| Crystal | Symmetry | Case | Theory | Remark | Result | measured |
|---|---|---|---|---|---|---|
| hexagonal CrPt₃ | P6₃/mmc | - | r2SCAN | - | max. atomic moment 3.19 μ_B; net magnetization 0.00 T; absolute value of the spin polarization at E_F 0.0 %; min(E_non-FM) − E_FM -53 meV per magnetic atom | CrPt3 (Cu3Au type, Pm-3m): saturation moment per atom = 0.545 μB (0 K, ordered state); CrPt3 (Pm-3m): ordered moment = 2.88 μB (for Cr, polarized neutron diffraction) |
| monoclinic ordered Sn₀.₅Ge₀.₅S | P2₁/m | - | HSE06 | - | computed E_g^dir 1.31 eV | - |
| monoclinic CsFe₂Cl₇ | P2₁ | - | PBE | - | max. atomic moment 3.57 μ_B; net magnetization 0.00 T; min(E_non-FM) − E_FM -57 meV per magnetic atom | - |
| tetragonal CsNaS | P4/nmm | - | r²SCAN+rVV10 | - | D_calc 3.53 g/cm³; E_hull (compound itself excluded from the hull) -48 meV/atom; cohesive energy 2.99 eV atom⁻¹ | - |
| TiCrH4 | I41/amd | - | r2SCAN | - | mean atomic volume 6.9 Å³/atom | - |
| KCl2 | I4/mmm | - | HSE06 | - | computed E_gap 3.42 eV | - |
| CsAsF4 | P-421m | - | r2SCAN | - | computed E_g^dir 5.49 eV | - |
| PtInGa | F-43m | - | r²SCAN, for the best-conducting or the mean polarisation | above a zero of ε1 at 2.69 eV that is too damped to count | energy ħω_pl of the lowest plasma resonance (highest-conductivity or mean polarisation) 13.79 eV | - |
| tetragonal Ta₂Be | I4/mcm | - | PBEsol | - | D_calc 14.20 g/cm³; average nearest-neighbor distance 2.509 Å; a-axis length 5.985 Å; cell parameter along the c axis 4.842 Å; average Be-site bond length (10 nearest neighbors) 2.526 Å | a = 5.99, c = 4.85 Å (CuAl2 type) |
| wurtzite MgTe | P6₃mc | - | G0W0 from r²SCAN (with r²SCAN's spin-orbit coupling added) | - | minimum vertical band gap from one-shot GW with spin-orbit coupling 3.88 eV; computed difference between the direct and fundamental band gaps (G0W0+SOC) 0.00 eV | - |
| CaSnI4 | P21/m | - | HSE06 | - | computed E_g^dir 3.07 eV | - |
| W4PtSi7 | Amm2 | at 4 GPa | r2SCAN | - | DOS within ~0.4 eV of E_F 0.400 states/eV per atom | - |